DFT results

We ran DFT (r2SCAN) on ZnSn(SO₄)₃ [#161] and found that its hull distance is 0.0 meV per atom, its cohesive energy (E_coh) is 4.30 eV per atom, its theoretical density is 3.36 g/cm3 and its formation energy per atom including spin-orbit coupling is -1.494 eV per atom.
When spinel magnesium chromite is calculated with MS2, the calculated smallest direct band-gap energy E_g,dir is 3.04 eV. In experiments on MgCr2O4 (Fd-3m), the band gap is 2.98 eV (nanostructure).
When Ba₂AuGa₄Ge₃ [#115] is calculated with DFT (r2SCAN), the reflectivity (450 nm) is 57 %, the reflectivity (550 nm) is 54 %, the reflectivity (633 nm) is 58 % and the reflectivity (650 nm) is 60 %.
We ran r2SCAN+U on nickel chromite [#74] and found that its bulk modulus is 192 GPa. Experiment gives NiCr2O4 (I41/amd) a bulk modulus of 183 GPa (powder, 300 K, synchrotron XRD in helium-loaded diamond-anvil cell).
We ran r2SCAN+U on Cr₂ReO₆ [#136] and found that its rms atomic displacement of chromium per Cartesian direction at 0 K is 0.035 Å, its rms atomic displacement of rhenium per Cartesian direction at 0 K is 0.024 Å and its rms atomic displacement of oxygen per Cartesian direction at 0 K is 0.050 Å.
We ran HSE06 with spin–orbit coupling on electrons in BiAsSe3 [R3m] and found that its Seebeck coefficient α for a doping density of 1e+18/cm³ at 900 K is -140 uV/K, its Seebeck coefficient α for a doping density of 1e+19/cm³ at 900 K is -258 uV/K and its Seebeck coefficient α for a doping density of 1e+20/cm³ at 900 K is -150 uV/K.
When a disordered solid solution of Zn(Al₀.₈₇₅Ga₀.₁₂₅)₂O₄ [#227] is calculated with DFT (r2SCAN), the enthalpy of formation is -2.78 eV per atom.
When BaPd₂Al [#166] is calculated with DFT (r2SCAN) (remark: metallic, and in good metals electrons carry most of the heat), the bulk-to-shear modulus ratio is 2.65, the longitudinal sound velocity is 3.65 km s⁻¹, the shear sound velocity is 1.83 km s⁻¹, the mean sound velocity v_m is 2.05 km s⁻¹, the Debye characteristic temperature is 212 K and the κ_L,min is 0.49 W m-1 K-1.
When MnVO₃ [#9] is calculated with HSE06, on the structure from r2SCAN+U, the high-frequency relative permittivity is 6.52.
When TeSO₄ [#9] is calculated with DFT (r2SCAN), the depth of the electron polaron state below the conduction band minimum is 2.87 eV, the energy gain on self-trapping of an excess electron is 0.91 eV and the small electron polaron binding energy on a metal or metalloid site is 0.91 eV.
When holes in Ba₂TeSe [#166] is calculated with HSE06 with spin–orbit coupling, the Seebeck coefficient α for a doping density of 1e+18/cm³ at 900 K is 651 uV/K, the Seebeck coefficient α for a doping density of 1e+19/cm³ at 900 K is 454 uV/K, the Seebeck coefficient α for a doping density of 1e+20/cm³ at 900 K is 269 uV/K and the Seebeck coefficient α for a doping density of 1e+21/cm³ at 900 K is 127 uV/K.
We ran r2SCAN+rVV10 on Pt(111) on Nb2O5(111) (B-type pentoxide structure) (remark: this method failed a lab check: a work of adhesion's change between two substrates) and found that its W_sep is 0.990 J m-2, its work of adhesion W_ad (at most 2γ_metal) is 0.986 J m-2 and its contact angle is 122 deg.
We ran r2SCAN with HSE06 band edges on a vacancy on the Mg sublattice in Mg₂AsN₃ [#36] (host decomposition products as atomic reservoirs) (remark: further charges may be stable) and found that its formation energy with the Fermi level at midgap is 4.32 eV.
When Sc₃Mo [#71] is calculated with hybrid DFT (HSE06), the enthalpy of formation is 0.18 eV per atom.
We ran SevenNet-l3i5 (machine-learned potential) on Mn₂FeSi [#216] and found that its V/N is 11.1 Å^3/atom.
We ran DFT (r2SCAN) on erbium [#194] and found that its shortest Er–Er bond length is 3.51 Å.